MgNi3Al9 (C2/m) by r²SCAN → average Bader volume of Mg 6.3 Å³, average Bader volume of Ni 22.5 Å³, average Bader volume of Al 12.8 Å³
As3 S2 Sn1 Y6 (C2/m, #12) by r²SCAN → calculated energy gap including spin-orbit interaction 0.00 eV
Al1 Mn1 Nb1 Ru1 (F4̄3m, #216) by r²SCAN → largest sphere-integrated spin magnetisation 3.43 μB
Ag6MnCl12 (R-3) by HSE → calculated band gap 0.00 eV
I41/amd YSi2(101) on P63/mmc BaAgSb(10-12) by r2SCAN+rVV10 (remark: this method failed a lab check: work of separation) → work of separation per unit area 1.13 J/m^2
La2 Ni3 P4 Pd1 (P4̄m2, #115) by HSE → calculated band gap 0.00 eV
O2 Sr1 Zn1 (Pnma, #62) by HSE → average volume per atom 13.8 A^3/atom; vs expt.: volume 13.90 Å³/atom (diffraction)
Nb(110) on Al₂O₃(112̄0) (corundum type) by r2SCAN+rVV10 (remark: this method failed a lab check: a work of adhesion's change between two substrates) → interface separation energy 2.25 J/m^2, adhesion energy Wad (capped at twice the metal's surface energy) 2.25 J/m^2, θc 95.2 °
amorphous W–O (25 at.% W and 75 at.% O), Cuᵢ, average over sites by HSE (remark: this method missed its lab check; a learned potential made the glass; only 1 of 6 sites gave a value) → vertical charge transition level above the VBM, charge 0 to +1 2.20 eV, EC − Et, vertical transition 0 → +1 1.39 eV
ordered Sn₀.₄Ge₀.₂Si₀.₄ (R3̄m, #166) by PET-OMAD-S (machine-learned potential) → average volume per atom 25.8 A^3/atom
Mo5 Ni2 (C2/m, #12) by PET-OMat-S (machine-learned potential) → average volume per atom 14.5 A^3/atom
Cu2 Ni1 Sc1 (I4/mmm, #139) by r²SCAN → average volume per atom 13.2 A^3/atom